Within DFT (r2SCAN), GaCoMnV in No. 216 is found to have a density ρ of 7.93 g cm⁻³, a signed distance to the hull of all other phases (positive above) of 121 meV/atom, a cohesive energy (E_coh) of 4.06 eV per atom and a total DOS at the Fermi energy of 0.44 per eV per atom. Within DFT (r2SCAN), TiAlO₃ in No. 155 is found to have a density ρ of 4.30 g cm⁻³ and a cohesive energy (E_coh) of 6.52 eV per atom. Within DFT (LDA), HfNaSe₂ in No. 164 is found to have an E_form of -1.29 eV per atom. Within optB88-vdW, a two-dimensional structure of graphite (C) in No. 194 (1-layer) is found to have a cleaving energy of 0.43 J m⁻². Rh was studied in DFT (PBE), where its average volume per atom equals 14.1 Å³ per atom. When it is measured, the volume is 13.75 Å³/atom (diffraction). ZrTiN2I2 in Pmm2 was studied in r²SCAN+D4, where its density ρ equals 5.10 g cm⁻³. Within DFT (r2SCAN), ordered Al₀.₂₅In₀.₇₅N in No. 8 ((010)-plane biaxial strain: -2.25%) is found to have an average volume per atom of 13.9 Å³ per atom. CsAlSi in P4/nmm was studied in DFT (PBE), where its density ρ equals 2.79 g cm⁻³, its signed distance to the hull of all other phases (positive above) equals -10 meV/atom, its cohesive energy (E_coh) equals 2.97 eV per atom and its total DOS at the Fermi energy equals 0.19 per eV per atom.